Simulation summary

Within r²SCAN, anticotunnite lithium oxide is found to have an optical dielectric constant calculated with r2SCAN of 2.87. In the lab, Li2O (Fm-3m) shows an electronic permittivity of 2.68 (infrared reflectivity).

scandium disilicate (P2$_{1}$/c) was studied in r²SCAN, where its optical dielectric constant calculated with r2SCAN equals 3.37.

Within r²SCAN, GaAgTeS (Cc) is found to have an optical dielectric constant calculated with r2SCAN of 8.08.

β-tellurium trioxide was studied in r²SCAN, where its optical dielectric constant calculated with r2SCAN equals 4.53.